DFT results

According to HSE06+BSE, Mg₂GeO₄ (magnesium orthogermanate) (Cmc2₁) has an exciton binding energy (lowest direct state) of 0.571 eV, an EX (lowest bright state) of 4.785 eV and a n(589 nm) with excitonic effects of 1.861. Experiment gives Mg2GeO4 (Fd-3m) a refractive index of 1.769 (powder, at 589 nm, grain immersion in white light). According to DFT-r2SCAN, VWMo (Amm2) has a vanadium 3d density of states at the Fermi energy per eV per vanadium atom of 0.47, a tungsten 5d density of states at the Fermi energy per eV per tungsten atom of 0.23 and a molybdenum 4d density of states at the Fermi energy per eV per molybdenum atom of 0.27. According to evGW0 from r2SCAN, SnGeSeS (P21/m) has a lowest direct quasiparticle bandgap at the evGW₀ level of 1.73 eV. According to optPBE-vdW, δ-Ni₂Al₃ (remark: without LO-TO splitting) has a highest optical phonon frequency at Γ of 361 1/cm. According to DFT-HSE06, Mg₃NiPd₂ (P4/mmm) has a DOS near EF (about ±0.4 eV) of 0.263 states/eV per atom. According to r2SCAN+rVV10, La6Sb2AsSe3 (C2/m) has a Sb-site Vzz of 1.52 ×10²¹ V/m², an antimony electric field gradient (EFG) asymmetry parameter of 0.10, a Sb NQCC (absolute value) of 20.0 MHz, a Sb NQR frequency ν_NQR (highest line) of 5.99 MHz, an As-site Vzz of 1.30 ×10²¹ V/m² and an arsenic electric field gradient (EFG) asymmetry parameter of 0.25. According to r2SCAN with HSE06's shift, melt-quenched amorphous Sn₇As₃₂Te₆₁ (remark: a learned potential made the glass) has an index of refraction at 1550 nm of 4.834. According to DFT-r2SCAN, La2UO6 (Immm) has a La 5d PDOS per atom integrated over occupied states of 1.1, a barycentre of the filled part of the La 5d band referenced to the valence band edge Ev of -2.43 eV, a La 4f PDOS per atom integrated over occupied states of 0.2, a barycentre of the filled part of the La 4f band referenced to the valence band edge Ev of -1.23 eV, a U 6d PDOS per atom integrated over occupied states of 1.5 and a barycentre of the filled part of the U 6d band referenced to the valence band edge Ev of -3.21 eV. At the r2SCAN+rVV10 level, C₁₄H₈Se₂ (P2₁/c) (biaxially strained by -1% in the (100) plane) shows a harmonic mean of the directional hole effective masses of 3.634 mₑ. According to DFT-r2SCAN, Sc₄Ru₂PdZn (R3̄m) has a plasma energy of 4.39 eV, a square root of the mean-square Fermi velocity of 4.75 ×10⁵ m/s, a resistivity–mean free path product (ρλ) of 12.9 ×10⁻¹⁶ Ω m², a ħω_p,min of 4.38 eV, a ħω_p (max) of 4.42 eV and a product of resistivity and electron mean free path along the most favourable axis of 12.7 ×10⁻¹⁶ Ω m². According to r2SCAN+rVV10, Rb₆SeI₂Br₂ (C2/m) has an E_form of -1.63 eV per atom. According to DFT-r2SCAN, WOs₃ (P6₃/mmc) has an imaginary part of the dielectric constant due to interband transitions at 3 eV of 29 and an imaginary part of the dielectric constant due to interband transitions at 5 eV of 21. At the DFT-r2SCAN level, BaSBr (Immm) (remark: without LO-TO splitting) shows a highest optical phonon frequency at Γ of 485 1/cm. At the DFT-r2SCAN level, WPt3Cu2 (P4/mmm) shows an elastic constant C11 of 396 GPa, an elastic constant C12 of 138 GPa, an elastic constant C13 of 197 GPa, an elastic constant C33 of 279 GPa, an elastic constant C44 of 124 GPa and an elastic constant C66 of 82.0 GPa. According to HSE06 + SOC, In₄GeS₃ (I4/mmm) has an undoped Seebeck coefficient at 300 K in the density-of-states scattering model of 7 μV/K, an undoped Seebeck coefficient at 600 K in the density-of-states scattering model of 11 μV/K and an undoped Seebeck coefficient at 900 K in the density-of-states scattering model of 13 μV/K. According to r2SCAN+U, CaFeO2I (C2/m) has a mean atoms-in-molecules (AIM) charge on Ca of 1.58 e, a mean atoms-in-molecules (AIM) charge on Fe of 1.84 e, a mean atoms-in-molecules (AIM) charge on O of -1.33 e and a mean atoms-in-molecules (AIM) charge on I of -0.77 e.